Computed values

We ran HSE06 on the (100) facet of aluminum tin oxide Al<sub>4</sub>SnO<sub>7</sub> (Pmn2<sub>1</sub>, No. 31) (a half layer of SnO termination above AlO, from the bulk band edges) and found that its valence band maximum below the vacuum level is 6.75 eV. When a nanosheet of scandium tantalum sulfide ScTaS<sub>4</sub> (P2/m, No. 10) (2 layers thick) is calculated with r2SCAN-L, the valence band maximum below the vacuum level is 6.21 eV. We ran TASK on a nanosheet of WSTe (Pmma, No. 51) (2 layers thick) and found that its valence band maximum below the vacuum level is 4.85 eV. We ran r2SCAN+rVV10 on the (10-3) facet of gallium aluminum nitride GaAl<sub>4</sub>N<sub>5</sub> (P2<sub>1</sub>, No. 4) and found that its valence band maximum below the vacuum level is 5.83 eV. We ran HSE06 on a (010)-oriented BaMoOF<sub>4</sub> surface (Pbcm, No. 57) (3 F termination above Ba, from the bulk band edges) and found that its valence band maximum below the vacuum level is 4.75 eV. When the (11-20) facet of Sr<sub>3</sub>Bi<sub>2</sub> intermetallic (P-3m1, No. 164) (5.6 Å thick film) is calculated with r2SCAN+SOC, the valence band maximum below the vacuum level is 3.14 eV. We ran r2SCAN+D3(BJ)-ATM on the (10-11) facet of magnesium beryllium nitride MgBe<sub>2</sub>N<sub>2</sub> (P-3m1, No. 164) (6.8 Å thick film) and found that its valence band maximum below the vacuum level is 4.24 eV. We ran HSE06 on a (100)-oriented CaCr(PO<sub>4</sub>)<sub>2</sub> surface (C2/m, No. 12) (O termination above O, from the bulk band edges) and found that its valence band maximum below the vacuum level is 8.91 eV. We ran r2SCAN+U on the (001) surface of Sc3WO7 (C2221) (ending in 2 O over ScW, from the bulk band edges) and found that its valence band maximum below the vacuum level is 5.22 eV. We ran r2SCAN on the (110) surface of Cs2Al2OSe3 (P-1) and found that its valence band maximum below the vacuum level is 4.42 eV. We ran HSE06 on the (100) facet of magnesium zinc oxide MgZnO<sub>2</sub> (Pna2<sub>1</sub>, No. 33) (MgZnO<sub>2</sub> termination above MgZnO<sub>2</sub>, from the bulk band edges) and found that its valence band maximum below the vacuum level is 6.88 eV. We ran MS1 on a nanosheet of indium aluminum selenide InAlSe<sub>3</sub> (remark: doubtful) and found that its valence band maximum below the vacuum level is 6.41 eV. We ran r2SCAN on a (11-20)-oriented Ag<sub>6</sub>TeO<sub>6</sub> surface (R-3, No. 148) (10.3 Å thick film) and found that its valence band maximum below the vacuum level is 5.18 eV. We ran r2SCAN+rVV10 on a (110)-oriented chalcopyrite MgSnAs<sub>2</sub> surface (MgSnAs<sub>2</sub> termination above MgSnAs<sub>2</sub>, from the bulk band edges) and found that its valence band maximum below the vacuum level is 5.34 eV. We ran HSE06 on the (010) surface of In2Al3P3As2 (Cm) (4.0 Å film) and found that its valence band maximum below the vacuum level is 6.06 eV. When the (100) facet of LaNiBi intermetallic (F-43m, No. 216) (LaBi termination above Ni, from the bulk band edges) is calculated with HSE06, the valence band maximum below the vacuum level is 3.40 eV. We ran r2SCAN on a (001)-oriented orthorhombic NaBH<sub>4</sub> surface and found that its valence band maximum below the vacuum level is 7.38 eV. When a (001)-oriented Lu<sub>2</sub>SiO<sub>5</sub> surface (P2<sub>1</sub>/c, No. 14) (O termination above a half layer of Lu<sub>2</sub>Si<sub>2</sub>O<sub>2</sub>, O, O and O, from the bulk band edges) is calculated with HSE06, the valence band maximum below the vacuum level is 8.90 eV. Experimentally, PbTiO3 (P4mm) has a surface ionisation energy of 6.9 eV (valence band maximum relative to vacuum). When a (100)-oriented tetragonal PbTiO<sub>3</sub> surface (a half layer of PbO termination above TiO<sub>2</sub>, from the bulk band edges) is calculated with HSE06, the valence band maximum below the vacuum level is 5.53 eV. In experiments on the (110) surface of GaSb (F-43m), the surface ionisation energy is 4.91 eV ((110) face). We ran HSE06 on the (110) surface of zinc-blende GaSb (F-43m) (ending in GaSb over GaSb, from the bulk band edges) and found that its valence band maximum below the vacuum level is 4.79 eV. When the (10-10) surface of Ca(OH)Cl (P63mc) is calculated with r2SCAN+rVV10, the valence band maximum below the vacuum level is 6.93 eV. We ran r2SCAN+rVV10 on a (100)-oriented BaCdSbF surface (P4/nmm, No. 129) (BaCdSbF termination above BaCdSbF, from the bulk band edges) and found that its valence band maximum below the vacuum level is 3.47 eV. We ran HSE06 on the (010) surface of Sr2YNbO6 (P21/c) (ending in O over O and SrO, from the bulk band edges) and found that its valence band maximum below the vacuum level is 7.12 eV. When a (10-10)-oriented Cs<sub>3</sub>F<sub>2</sub>Cl surface (P-3m1, No. 164) (11.4 Å thick film) is calculated with PBEsol, the valence band maximum below the vacuum level is 5.34 eV.